Within WC, the (11-20) surface of LuScPCl [R3m] (7.6 Å film) (remark: doubtful: it includes the strain energy of another functional's geometry) is found to have a surface energy per unit area of 1.14 J/m2. orthorhombic Ca2MnO3 [No. 70] was studied in HSE06, where its ΔHf equals -2.60 eV per atom. Measurements on LiPN2 (I-42d) find a volume of 9.31 Å³/atom (diffraction). Within PBEsol, chalcopyrite-type LiPN2 is found to have an average volume per atom of 9.3 Å3/atom. Within SevenNet-0 (machine-learned potential), tetragonal TiHfCN [No. 123] is found to have a G_VRH of 144.9 GPa, an aggregate Young's modulus Y (VRH) of 368.8 GPa, an elastic stiffness c11 of 511.9 GPa, an elastic stiffness c12 of 276.5 GPa, an elastic stiffness c13 of 101.2 GPa and an elastic stiffness c33 of 483.8 GPa. In the lab, unstrained LaAlO3 (R-3c) shows a band gap of 5.6 eV (single crystal, optical measurement). Within PBE+D3(BJ), rhombohedral perovskite lanthanum aluminate ((0001) plane strained biaxially by +0.5%) is found to have a computed smallest valence-to-conduction band gap at the same k-point of 3.978 eV. Within r²SCAN, La2Al3I12Br3 [C2] is found to have a mass density of 2.53 g cm⁻³ and a cohesion energy of 3.16 eV per atom. Measurements on NaNbO3 (Pbcm) find a band gap of 3.48 eV. rhombohedral sodium niobate [No. 160] was studied in rSCAN, where its computed energy gap equals 2.81 eV. Within r2SCAN+U, trigonal K3NiPd2F9 [No. 164] is found to have a maximum atomic magnetic moment μ_max of 1.69 μ_B, a saturation magnetisation μ_0M_s of 0.00 T and a lowest energy among non-FM spin configurations, referenced to FM of -362 meV per magnetic atom. monoclinic NaCrF4 [No. 14] was studied in r2SCAN+U, where its magnetic moment per atom equals 0.00 μ_B/atom. TlSe-type thallium indium ditelluride was studied in HSE06, where its computed smallest valence-to-conduction band gap at the same k-point equals 1.212 eV. Within r2SCAN+U, Cs9Ni8O17 [P1] (remark: the magnetic order is undecided) is found to have a maximum atomic magnetic moment μ_max of 0.83 μ_B, a saturation magnetisation μ_0M_s of 0.11 T and a lowest energy among non-FM spin configurations, referenced to FM of 0.0 meV per magnetic atom. monoclinic NbWO2Cl4 [No. 12] was studied in r2SCAN+rVV10, where its ΔHf equals -1.83 eV per atom. monoclinic U5CAs2S2 [No. 12] was studied in r²SCAN, where its maximum atomic magnetic moment μ_max equals 2.28 μ_B, its saturation magnetisation μ_0M_s equals 0.00 T, its Fermi-level spin polarization magnitude equals 0.0 % and its lowest energy among non-FM spin configurations, referenced to FM equals -4 meV per magnetic atom. SrAl2O(BO3)2 [R-3c] was studied in r2SCAN+rVV10, where its magnetic moment per atom equals 0.00 μ_B/atom. orthorhombic Cu3TaSe2S2 [No. 35] was studied in PBE, where its average volume per atom equals 22.4 Å3/atom. Within the Bethe-Salpeter equation (on r2SCAN's bands), tetragonal K2PdH4 [No. 139] is found to have a S1 exciton binding energy (BSE) of 1.596 eV, an E(first bright exciton) − E(S1) of 422 meV, a total oscillator strength f_tot of the first bright exciton of 1.91 per nm³, a polarization-maximized oscillator strength of the lowest bright excitonic transition of 5.7 per nm³ and a ΔEST of 479.1 meV.